PET-OMat-S (machine-learned potential) run on LuIn3 in Pm-3m finished: lowest Γ-point phonon frequency excluding acoustic modes (imaginary reported as negative) = 80.25 1/cm
PBEsol run on cubic VFeSb, at 4 GPa finished: lowest Γ-point phonon frequency excluding acoustic modes (imaginary reported as negative) = 233.2 1/cm, isotropic average of the lattice thermal conductivity tensor at room temperature = 27.40 W m-1 K-1, isotropic average of the lattice thermal conductivity tensor at room temperature in the absence of isotopic disorder = 27.73 W m-1 K-1 [lab value: VFeSb (F-43m) at ambient pressure: thermal conductivity 13 W/(m K) (300 K)]
PBEsol run on BC8 germanium finished: lowest Γ-point phonon frequency excluding acoustic modes (imaginary reported as negative) = 72.16 1/cm
PBEsol run on magnesium germanium nitride in R-3m finished: lowest Γ-point phonon frequency excluding acoustic modes (imaginary reported as negative) = 213.1 1/cm, average ε_∞ = 6.226, long-wavelength refractive index n_∞ averaged over polarisation directions = 2.495, linear birefringence (e-ray index minus o-ray index) = -0.206
PBEsol run on Sr2HgN2 in I4/mmm finished: lowest Γ-point phonon frequency excluding acoustic modes (imaginary reported as negative) = 86.55 1/cm, isotropic average of the lattice thermal conductivity tensor at room temperature = 6.660 W m-1 K-1, phonon thermal conductivity κ_ph in the plane normal to c at room temperature = 5.396 W m-1 K-1, phonon thermal conductivity along the c-axis at room temperature = 9.188 W m-1 K-1, isotropic average of the lattice thermal conductivity tensor at room temperature in the absence of isotopic disorder = 6.732 W m-1 K-1
PBEsol run on B2PSb in P-4m2 finished: lowest Γ-point phonon frequency excluding acoustic modes (imaginary reported as negative) = 200.4 1/cm, isotropic average of the lattice thermal conductivity tensor at room temperature = 189.0 W m-1 K-1, phonon thermal conductivity κ_ph in the plane normal to c at room temperature = 215.1 W m-1 K-1, phonon thermal conductivity along the c-axis at room temperature = 136.8 W m-1 K-1, isotropic average of the lattice thermal conductivity tensor at room temperature in the absence of isotopic disorder = 247.3 W m-1 K-1
PET-OMat-S (machine-learned potential) run on CoNiGeSi in P21 finished: lowest Γ-point phonon frequency excluding acoustic modes (imaginary reported as negative) = 125.6 1/cm
PBE run on AlB2-type scandium diboride finished: lowest Γ-point phonon frequency excluding acoustic modes (imaginary reported as negative) = 414.5 1/cm
PBEsol run on RuIrGeSi in P4mm finished: lowest Γ-point phonon frequency excluding acoustic modes (imaginary reported as negative) = 52.03 1/cm
PET-MAD-S 1.6 (machine-learned potential) run on CdSnS2 in P-6m2 finished: lowest Γ-point phonon frequency excluding acoustic modes (imaginary reported as negative) = -78.14 1/cm
PBEsol run on marcasite-type ruthenium diarsenide, -1.5% biaxial strain in the (100) plane finished: lowest Γ-point phonon frequency excluding acoustic modes (imaginary reported as negative) = 128.2 1/cm, isotropic average of the lattice thermal conductivity tensor at room temperature = 38.49 W m-1 K-1, isotropic average of the lattice thermal conductivity tensor at room temperature in the absence of isotopic disorder = 40.76 W m-1 K-1 [lab value: unstrained RuAs2 (Pnnm): thermal conductivity 16 W/(m K) (polycrystal, 295 K, laser flash)]
PBEsol run on LiScS2 in R-3m, at 8 GPa finished: lowest Γ-point phonon frequency excluding acoustic modes (imaginary reported as negative) = 241.1 1/cm, isotropic average of the lattice thermal conductivity tensor at room temperature = 12.18 W m-1 K-1, phonon thermal conductivity κ_ph in the plane normal to c at room temperature = 14.54 W m-1 K-1, phonon thermal conductivity along the c-axis at room temperature = 7.449 W m-1 K-1, isotropic average of the lattice thermal conductivity tensor at room temperature in the absence of isotopic disorder = 12.42 W m-1 K-1
PET-OMAD-S (machine-learned potential) run on SnMoSe4 in I-4 finished: lowest Γ-point phonon frequency excluding acoustic modes (imaginary reported as negative) = 15.06 1/cm
PBE run on HfTa3C4 in Pm-3m, +2% biaxial strain in the (111) plane finished: lowest Γ-point phonon frequency excluding acoustic modes (imaginary reported as negative) = 132.1 1/cm
PBEsol run on Ti2NbCN2 in P3m1 finished: lowest Γ-point phonon frequency excluding acoustic modes (imaginary reported as negative) = 159.4 1/cm, ρ_ph(300 K) in the ab plane = 24.41 μΩ cm, ρ_ph(300 K) along c = 21.86 μΩ cm, dimensionless electron–phonon coupling λ_el-ph = 0.749, electron mean free path (EMFP) at room temperature = 3.691 nm
r²SCAN run on CuRh in P-3m1, on the lattice of RuRh finished: lowest Γ-point phonon frequency excluding acoustic modes (imaginary reported as negative) = 72.70 1/cm
PBEsol run on Ta2NbN3 in P-6m2 finished: lowest Γ-point phonon frequency excluding acoustic modes (imaginary reported as negative) = 132.0 1/cm
PBEsol run on CaCd2P2 in P-3m1, +1.2% biaxial strain in the (0001) plane finished: lowest Γ-point phonon frequency excluding acoustic modes (imaginary reported as negative) = 73.65 1/cm, isotropic average of the lattice thermal conductivity tensor at room temperature = 3.383 W m-1 K-1, phonon thermal conductivity κ_ph in the plane normal to c at room temperature = 3.653 W m-1 K-1, phonon thermal conductivity along the c-axis at room temperature = 2.844 W m-1 K-1, isotropic average of the lattice thermal conductivity tensor at room temperature in the absence of isotopic disorder = 3.431 W m-1 K-1
LDA run on BeTiSi in P6_3/mmc finished: lowest Γ-point phonon frequency excluding acoustic modes (imaginary reported as negative) = 251.9 1/cm
PET-MAD-S 1.6 (machine-learned potential) run on ordered Hf0.25Zr0.75N in P-6m2 finished: lowest Γ-point phonon frequency excluding acoustic modes (imaginary reported as negative) = 102.2 1/cm
PBE run on zinc-blende AlAs in F-43m, -0.75% biaxial strain in the (110) plane finished: lowest Γ-point phonon frequency excluding acoustic modes (imaginary reported as negative) = 348.8 1/cm
r2SCAN+rVV10 run on 1T-hafnium diselenide in P-3m1 finished: lowest Γ-point phonon frequency excluding acoustic modes (imaginary reported as negative) = 105.1 1/cm
PET-MAD-S 1.6 (machine-learned potential) run on NbRuPtIr in P4mm finished: lowest Γ-point phonon frequency excluding acoustic modes (imaginary reported as negative) = 68.89 1/cm
PET-OMAD-S (machine-learned potential) run on ordered Ti0.5Hf0.5C in I4_1/amd finished: lowest Γ-point phonon frequency excluding acoustic modes (imaginary reported as negative) = 163.8 1/cm
MACE-MPA-0 (machine-learned potential) run on In2GaN3 in P-3m1, +1% biaxial strain in the (0001) plane finished: lowest Γ-point phonon frequency excluding acoustic modes (imaginary reported as negative) = 55.19 1/cm
PBEsol run on Ba2BiTaO6 in R-3 finished: lowest Γ-point phonon frequency excluding acoustic modes (imaginary reported as negative) = 20.46 1/cm
PBEsol run on InAl2B2N5 in R3m finished: lowest Γ-point phonon frequency excluding acoustic modes (imaginary reported as negative) = 72.60 1/cm
LDA run on NbCu2Al in Fm-3m finished: lowest Γ-point phonon frequency excluding acoustic modes (imaginary reported as negative) = 147.2 1/cm
MACE-MPA-0 (machine-learned potential) run on ZrGeN2 in P4/mmm finished: lowest Γ-point phonon frequency excluding acoustic modes (imaginary reported as negative) = -313.3 1/cm
revPBE run on antifluorite lithium sulphide in Fm-3m, +1.5% shear strain between [110] and [001] finished: lowest Γ-point phonon frequency excluding acoustic modes (imaginary reported as negative) = 300.5 1/cm
SevenNet-0 (machine-learned potential) run on AlYO3 in P3m1 finished: lowest Γ-point phonon frequency excluding acoustic modes (imaginary reported as negative) = 124.8 1/cm
PET-OMat-S (machine-learned potential) run on AgMo in P4/nmm finished: lowest Γ-point phonon frequency excluding acoustic modes (imaginary reported as negative) = -115.8 1/cm